Calculated properties

Formula  Symmetry  Case  Functional  Remark  Calculated band gap [eV]  experiment
H4SnNI3  R3  on the lattice of H4SnNBr3  sX-LDA  -  0.00  -
ZrTb<sub>2</sub>Se<sub>5</sub>  No. 62  -  DFT-HSE06  4f levels left out  1.54  -
MnIrPt6  C2/m  -  DFT-r2SCAN  -  0.00  -
wurtzite InP  P63mc  +1% uniaxial strain along [1-100]  B3PW91  -  1.59  InP (P63mc): band gap 1.42 eV (nanostructure, 300 K, photoluminescence)
NaCuHfSe3  Pnma  -  DFT-HSE06  -  1.13  NaCuHfSe3 (P21/m): band gap 1.3 eV (powder, diffuse reflectance)
Ta2S8I  I422  -  r²SCAN+rVV10  -  0.00  -
TiZrGe<sub>4</sub>  No. 22  (1+1) SL  DFT-PBEsol  -  0.00  -
ZrW2  P63/mmc  -  BEEF-vdW  -  0.00  ZrW2 (Fd-3m): band gap 0 eV (a metal, no gap)